First-principles data

1. Br1 O1 Yb1 [P4/nmm, No. 129]: r²SCAN+rVV10 (remark: the magnetic order is undecided) magnetic moment per atom 0.33 μ_B/atom
2. Ac1 Bi1 O2 Se1 [Amm2, No. 38]: r2SCAN meta-GGA magnetic moment per atom 0.00 μ_B/atom
3. FeCl2·2H2O [Immm, No. 71]: HSE06+D3 magnetic moment per atom 0.00 μ_B/atom; vs experiment: FeH4(ClO)2 (C2/m): saturation moment per atom = 0.4722 μB (in a saturating field, 4 K, static-field magnetization)
4. Bi1 Li1 Mo2 O8 [I-4m2, No. 119]: r2SCAN meta-GGA magnetic moment per atom 0.00 μ_B/atom
5. Li1 Mg2 Pd1 [Fm-3m, No. 225]: GGA-PBE magnetic moment per atom 0.00 μ_B/atom
6. Ho1 Lu1 O3 [Pnma, No. 62]: r2SCAN meta-GGA (remark: 4f moments left out) magnetic moment per atom 0.00 μ_B/atom
7. Cu1 O1 Se1 Y1 [R-3m, No. 166]: r²SCAN+rVV10 magnetic moment per atom 0.00 μ_B/atom
8. O2 Pd1 [P-3m1, No. 164]: vdW-DF-cx magnetic moment per atom 0.00 μ_B/atom